Simulation summary

eta-Ni3Ti | rVV10 | elastic stiffness coefficient c33: 360 GPa | elastic stiffness coefficient c44: 83.0 GPa | elastic stiffness coefficient c66: 101 GPa
cubic SnTe | B3LYP | elastic stiffness coefficient c33: 96.5 GPa | elastic stiffness coefficient c44: 18.2 GPa | elastic stiffness coefficient c66: 18.2 GPa [experimental value: C44 11.72 GPa (298 K)]
O1-NiO2 (P-3m1) | rVV10 | elastic stiffness coefficient c33: 49.70 GPa | elastic stiffness coefficient c44: 11.95 GPa | Poisson's ratio (Voigt–Reuss–Hill average): 0.255
Sr (Fm-3m) | DFT (PBEsol) | elastic stiffness coefficient c33: 15.5 GPa | elastic stiffness coefficient c44: 15.4 GPa | elastic stiffness coefficient c66: 15.4 GPa [experimental value: C44 9.9 GPa (from measured phonon spectra)]
AlTi4C2O (P-6m2) | HISS | elastic stiffness coefficient c33: 403.7 GPa | elastic stiffness coefficient c44: 138.3 GPa | Poisson's ratio (Voigt–Reuss–Hill average): 0.185 | polycrystalline longitudinal elastic wave velocity vl: 9.358 km s⁻¹ | isotropic aggregate VS: 5.818 km s⁻¹ | Debye temperature (elastic): 844.1 K
rock-salt HfN (Fm-3m) | HSE06+D3 | elastic stiffness coefficient c33: 684 GPa | elastic stiffness coefficient c44: 136 GPa | elastic stiffness coefficient c66: 136 GPa [experimental value: C44 150 GPa (295 K, neutron scattering)]
Ga5HfSc2 (I4mm) | DFT (PBEsol) | elastic stiffness coefficient c33: 170.1 GPa | elastic stiffness coefficient c44: 32.59 GPa | Poisson's ratio (Voigt–Reuss–Hill average): 0.326 | polycrystalline longitudinal elastic wave velocity vl: 4.489 km s⁻¹ | isotropic aggregate VS: 2.280 km s⁻¹ | Debye temperature (elastic): 293.1 K
RhSr2H5 (I4mm) | DFT (r2SCAN) | elastic stiffness coefficient c33: 94.73 GPa | elastic stiffness coefficient c44: 26.94 GPa | Poisson's ratio (Voigt–Reuss–Hill average): 0.225 | polycrystalline longitudinal elastic wave velocity vl: 4.467 km s⁻¹ | isotropic aggregate VS: 2.663 km s⁻¹ | Debye temperature (elastic): 366.0 K
ordered In0.5Ga0.125Al0.375Sb (P-4m2) | DFT (PBEsol) | elastic stiffness coefficient c33: 69.37 GPa | elastic stiffness coefficient c44: 31.51 GPa | Poisson's ratio (Voigt–Reuss–Hill average): 0.281 | Vickers hardness (empirical model): 3.718 GPa | polycrystalline longitudinal elastic wave velocity vl: 3.944 km s⁻¹ | isotropic aggregate VS: 2.178 km s⁻¹
cubic NaClO3 | rev-vdW-DF2 | elastic stiffness coefficient c33: 56.7 GPa | elastic stiffness coefficient c44: 13.0 GPa | elastic stiffness coefficient c66: 13.0 GPa [experimental value: C44 11.7 GPa (single crystal, 293 K, ultrasonic)]
Bi3Cd4Cs (P4/mmm) | hybrid DFT (HSE06) | elastic stiffness coefficient c33: 24.13 GPa | elastic stiffness coefficient c44: 7.83 GPa | Poisson's ratio (Voigt–Reuss–Hill average): 0.295 | polycrystalline longitudinal elastic wave velocity vl: 2.144 km s⁻¹ | isotropic aggregate VS: 1.156 km s⁻¹ | Debye temperature (elastic): 117.9 K
Cd3BN3 (P4/mmm) | DFT (PBEsol) | elastic stiffness coefficient c33: 175.0 GPa | elastic stiffness coefficient c44: 20.70 GPa | Poisson's ratio (Voigt–Reuss–Hill average): 0.378 | polycrystalline longitudinal elastic wave velocity vl: 4.788 km s⁻¹ | isotropic aggregate VS: 2.119 km s⁻¹ | Debye temperature (elastic): 300.6 K
Al4Ti3Ru (P4/mmm) | DFT (r2SCAN) | elastic stiffness coefficient c33: 157.9 GPa | elastic stiffness coefficient c44: 121.5 GPa | Poisson's ratio (Voigt–Reuss–Hill average): 0.304 | polycrystalline longitudinal elastic wave velocity vl: 6.847 km s⁻¹ | isotropic aggregate VS: 3.632 km s⁻¹ | Debye temperature (elastic): 486.1 K
eulytine (Bi4Si3O12) | AM05 | elastic stiffness coefficient c33: 128 GPa | elastic stiffness coefficient c44: 49.4 GPa | elastic stiffness coefficient c66: 49.4 GPa
TiSiO4 (I-4m2) | AM05 | elastic stiffness coefficient c33: 294.9 GPa | elastic stiffness coefficient c44: 82.08 GPa | Poisson's ratio (Voigt–Reuss–Hill average): 0.309 | polycrystalline longitudinal elastic wave velocity vl: 9.311 km s⁻¹ | isotropic aggregate VS: 4.892 km s⁻¹ | Debye temperature (elastic): 753.2 K